At the DFT-HSE06 level, CoI₃ (R3̄, no. 148) (under 3 GPa pressure) shows a theoretical bandgap of 1.34 eV. According to DFT-HSE06, PtTe2 (P-3m1) has a theoretical bandgap of 0.00 eV. Measurements on PtTe2 (layered 1T, P-3m1) find a band gap of 0.5 eV (monolayer, scanning tunneling spectroscopy). At the DFT-HSE06 level, Ba₇MnFe₆F₃₄ (C2/m, no. 12) shows a theoretical bandgap of 2.80 eV. At the GW (G₀W₀@HSE06) level, vanadium sesquioxide (C2/c, no. 15) shows a theoretical bandgap of 2.25 eV. When it is measured, the band gap is 0.6 eV (at an unstated temperature). According to DFT-r2SCAN, Ba₃Ru₂P₄ (P2₁, no. 4) has a theoretical bandgap of 0.00 eV. According to B3LYP, AuCl3 (P21/c) has a theoretical bandgap of 2.75 eV. At the DFT-PBEsol level, CuIrGa₂ (Fm3̄m, no. 225) (same cell size and shape as LiIrGa₂) shows a theoretical bandgap of 0.00 eV. According to AM05, K₃Mg₂BiO₆ (C2/m, no. 12) has a theoretical bandgap of 2.26 eV.